Q: What does r2SCAN give for AgLaO3 in Pbcm, #57 (T = 600 K)?
A: The median MFP of heat-carrying phonons is 31 nm, the v_median of heat-carrying phonons is 2.6 km s⁻¹ and the median lifetime of heat-carrying phonons is 10 ps.

Task: estimate the optB88-vdW result for an ultrathin sheet of 1T'-WTe2 in P21/m, #11 (2 monolayers).
Answer: WF 4.55 eV
Measurements on WTe2 (Pmn21) find a work function of 4.9 eV ((001) face, laser ARPES).